DFT results

r2SCAN predicts that AgZrO(AsO4) (C2/c) has a volumetric mass density of 5.24 g/cm³.
r2SCAN predicts that rhombohedral CaBi2SnO6 (R3) has a maximum thickness-shear-mode (TSM) coupling coefficient k² of 63.8 %, a thin-film piezo coefficient e31f (max.) of 6.72 C/m2 and an energy harvesting figure of merit in the optimum orientation of 72.6 GPa.
r2SCAN+rVV10 predicts that orthorhombic BaCaHgBi2 (Cmc21) has a DOS at E_F with SOC of 0.03 per eV per atom.
r2SCAN shifted to the HSE06 gap predicts that Hf2NiRuSb2 (I-42d) has a RI (long-wavelength limit) of 4.03, an ion-clamped dielectric constant of 16.3, an index of refraction at 589 nm of 5.01, a long-wavelength Δn of 0.014, a birefringence Δn at 589 nm of 0.326 and a direct absorption edge (α = 1 μm⁻¹) of 1.47 eV.
r2SCAN predicts that Cs2SiCl5I (I4mm) (remark: without LO-TO splitting) has a top zone-centre optical mode of 400 cm⁻¹.
r2SCAN+rVV10 with HSE06 band edges predicts that KCl(100)/CaCrO4(100), coincidence cell 2 has a valence band offset (KCl relative to CaCrO4) of 0.887 eV and a conduction band offset (KCl relative to CaCrO4) of 3.92 eV.
HSE06 + SOC gives conduction electrons in orthorhombic Hg2CdSeS2 (Cmc21) a maximum S²σ/τ at 300 K of 1.1 ×10¹⁰ W/(m K² s), a maximum S²σ/τ at 600 K of 3.0 ×10¹⁰ W/(m K² s) and a maximum S²σ/τ at 900 K of 5.5 ×10¹⁰ W/(m K² s).
r2SCAN predicts that SrMgPaN3 (P21/m) has a formation energy per atom of -1.39 eV atom⁻¹.
r2SCAN with HSE06 band edges predicts that a germanium vacancy in antifluorite Ca2Ge (remark: further charges may be stable) has a (2+/1+) CTL above the VBM of 0.93 eV, a (2+/1+) CTL below the CBM of 0.10 eV, a (1+/0) CTL above the VBM of 1.01 eV and a (1+/0) CTL below the CBM of 0.02 eV.
PET-MAD-S 1.6 (machine-learned potential) predicts that monoclinic SrY2F8 (C2/m) (-1.5% uniaxial strain along [001], other dimensions held) has a strain energy of 1.558 meV per atom and a uniaxial stress (tension positive) of -2.571 GPa.
In the lab, GeO2 (P3121) shows a volume of 13.54 Å³/atom (298 K, diffraction). PET-OMat (a learned potential that was trained on PBE), at its own relaxed structure and not DFT's gives alpha-quartz GeO2 (P3121) a V/N of 14.4 Å³ per atom.
r2SCAN gives the (001) tetragonal Rh2CrSn surface (I4/mmm) (terminated by half a layer of CrSn over 2 Rh) a sphere-integrated magnetisation of the outermost chromium atoms of 3.56 μ_B.